Simulation summary

rhombohedral Cu₄BaAs₂ in R3̄m, no. 166, (0001) in-plane biaxial strain of -0.8%; hybrid DFT (HSE06); calculated VBM–CBM gap 0.00 eV
tetragonal CSe₂ in P4₂/mnm, no. 136; evGW0@r2SCAN; calculated VBM–CBM gap 4.61 eV
rhombohedral MgCN₂ in R3̄m, no. 166, +1% strain applied along the [0001] axis; DD-r2SCANH; calculated VBM–CBM gap 6.37 eV
monoclinic NbLa₂LiO₆ in P2₁/c, no. 14, +1% strain applied along the [001] axis; DFT-PBEsol; calculated VBM–CBM gap 3.50 eV
PtIrNiSi3 in Pm; HISS; calculated VBM–CBM gap 0.00 eV
orthorhombic PbAu₂P₂ in Cmcm, no. 63; hybrid DFT (HSE06); calculated VBM–CBM gap 0.00 eV
tetragonal PdKPS₄ in I4/mcm, no. 140; hybrid DFT (HSE06); calculated VBM–CBM gap 2.48 eV
orthorhombic Pd₂Sc in Fddd, no. 70; r2SCAN+rVV10; calculated VBM–CBM gap 0.00 eV
orthorhombic SnZnO₃ (010) in Pnc2, no. 30, 7.8-Å-thick slab; DFT-PBEsol; calculated VBM–CBM gap 1.01 eV [observed: bulk SnZnO3 (R-3): optical gap 3.7 eV (at an unstated temperature, by optical absorption)]
langasite-type HfGa₅La₃O₁₄; DFT (r2SCAN); calculated VBM–CBM gap 4.48 eV
monoclinic ZnPt₈Rh₂ in C2/m, no. 12; hybrid DFT (HSE06); calculated VBM–CBM gap 0.00 eV
hexagonal YbSrSi₄N₇ in P6₃mc, no. 186; DFT (r2SCAN); calculated VBM–CBM gap 0.47 eV
tetragonal ZnAu₆Sc in P4/mmm, no. 123; DFT (r2SCAN); calculated VBM–CBM gap 0.00 eV
cubic SnCoTcTi in F4̄3m, no. 216; hybrid DFT (HSE06); calculated VBM–CBM gap 0.37 eV
CdCl2-type MgCl₂; hybrid DFT (HSE06); calculated VBM–CBM gap 6.97 eV [observed: band gap 9.2 eV]
tetragonal Ir₂RuZr in P4/mmm, no. 123; hybrid DFT (HSE06); calculated VBM–CBM gap 0.00 eV
SrCa2Te3 in Immm, (010) surface, 16.1 Å film; hybrid DFT (HSE06); calculated VBM–CBM gap 2.52 eV
NaInTe2 in I4/mcm; hybrid DFT (HSE06); calculated VBM–CBM gap 1.41 eV
Sr5Cu2N4 in P4/ncc; DFT (r2SCAN); calculated VBM–CBM gap 0.19 eV
hexagonal NiLaAs in P6₃/mmc, no. 194; DFT-PBEsol; calculated VBM–CBM gap 0.00 eV
triclinic SnAg₂SrSe₃S in P1, no. 1; r2SCAN+rVV10; calculated VBM–CBM gap 0.25 eV
tetragonal AlBeMgLiTe₄ in I4̄, no. 82; hybrid DFT (HSE06); calculated VBM–CBM gap 2.98 eV
rhombohedral WCaO₄ in R3̄m, no. 166, in the unit cell of CaUO₄; M06-SX; calculated VBM–CBM gap 2.87 eV
tetragonal Re₂Pb₂O₉ in I4̄, no. 82; hybrid DFT (HSE06); calculated VBM–CBM gap 3.71 eV